{"formula": "Sr2PtAs3", "sg": "Fmmm", "xc": "r2SCAN+rVV10", "N(EF) [per eV per atom]": 0.32}
{"formula": "TeO2", "sg": "Pmc2_1", "experiment": "TeO2 (P41212): volume = 14.66 Å³/atom (diffraction)", "xc": "r2SCAN+D3(BJ)", "cell volume per atom [A^3/atom]": 15.1}